According to r2SCAN+rVV10, Na3Pm2BiSe6 (space group C2/m) (remark: 4f levels left out) has a computed least direct gap of 2.87 eV.

At the r2SCAN+U level, NiMnSc2O6 (space group P21/c) shows a computed least direct gap of 2.33 eV.

At the r2SCAN meta-GGA level, Zn2AuGaTe4 (space group I-42m) shows a computed least direct gap of 0.78 eV.

At the HSE06 hybrid DFT level, K2YbHgF6 (space group C2) shows a computed least direct gap of 2.52 eV.

At the HSE06 hybrid DFT level, CdBrCl (space group R3m) shows a computed least direct gap of 4.25 eV, a computed band gap with spin-orbit coupling of 4.03 eV and a computed least direct gap with spin-orbit coupling of 4.07 eV.

According to HSE06 hybrid DFT, Tl2Hg2PaI6 (space group C2/m) has a computed least direct gap of 2.64 eV.

At the HSE06 hybrid DFT level, TlVO3 (space group Pbcm) shows a computed least direct gap of 3.93 eV and a computed band gap with spin-orbit coupling of 3.85 eV.

At the HSE06 hybrid DFT level, SrWON2 (space group Pca21) shows a computed least direct gap of 2.00 eV, a computed band gap with spin-orbit coupling of 1.98 eV and a computed least direct gap with spin-orbit coupling of 1.98 eV.

At the r2SCAN meta-GGA level, KAu(SeO4)2 (space group C2/m) shows a computed least direct gap of 1.87 eV and a computed band gap with spin-orbit coupling of 1.92 eV.

At the HSE06 hybrid DFT level, Be2Al6O11 (space group P-1) shows a computed least direct gap of 8.03 eV.

At the HSE06 hybrid DFT level, CuNiCoO4 (space group Imma) shows a computed least direct gap of 1.29 eV.

According to HSE06 hybrid DFT, NOBr (space group Pnma) has a computed least direct gap of 2.49 eV.

According to HSE06 hybrid DFT, Ce3AgGeS7 (space group P6_3) has a computed least direct gap of 2.96 eV.

At the HSE06 hybrid DFT level, Cm2ReO5 (space group I4/m) shows a computed least direct gap of 2.10 eV and a computed band gap with spin-orbit coupling of 1.92 eV.

Experiment gives SrB4O7 (Pmn21) an optical gap of 10.33 eV (orthorhombic Pmn21, optical absorption edge). At the HSE06 hybrid DFT level, SrB4O7 (space group Pmn2_1) shows a computed least direct gap of 9.59 eV and a computed band gap with spin-orbit coupling of 9.22 eV.

At the HSE06 hybrid DFT level, C6H18N16O6 (space group P-1) shows a computed least direct gap of 2.90 eV and a computed band gap with spin-orbit coupling of 2.86 eV.

At the r2SCAN meta-GGA level, BaLa2WO7 (space group P2_1/c) shows a computed least direct gap of 3.45 eV and a computed band gap with spin-orbit coupling of 3.39 eV.

At the HSE06 hybrid DFT level, C13H18N4O3S (space group P-1) shows a computed least direct gap of 3.36 eV and a computed band gap with spin-orbit coupling of 3.35 eV.

At the HSE06 hybrid DFT level, LiBiTe2 (space group R-3m) shows a computed least direct gap of 1.63 eV, a density of 6.67 g/cm³ and an energy above competing phases of 18 meV/atom.

According to HSE06 hybrid DFT, C8H11Cl2NPtSe (space group P-1) has a computed least direct gap of 3.83 eV, a computed band gap with spin-orbit coupling of 3.69 eV and a computed least direct gap with spin-orbit coupling of 3.71 eV.

According to HSE06 hybrid DFT, AcH2At (space group P-3m1) has a computed least direct gap of 3.72 eV, a computed band gap with spin-orbit coupling of 2.41 eV and a computed least direct gap with spin-orbit coupling of 3.05 eV.

According to HSE06 hybrid DFT, C13H14BClN4O4 (space group P-1) has a computed least direct gap of 4.34 eV and a computed band gap with spin-orbit coupling of 4.32 eV.

At the HSE06 hybrid DFT level, SrBr2·H2O (space group Pnma) shows a computed least direct gap of 5.52 eV, a computed band gap with spin-orbit coupling of 5.39 eV and a computed least direct gap with spin-orbit coupling of 5.39 eV.

At the HSE06 hybrid DFT level, RbBa2CrBr8 (space group P2/m) shows a computed least direct gap of 3.03 eV.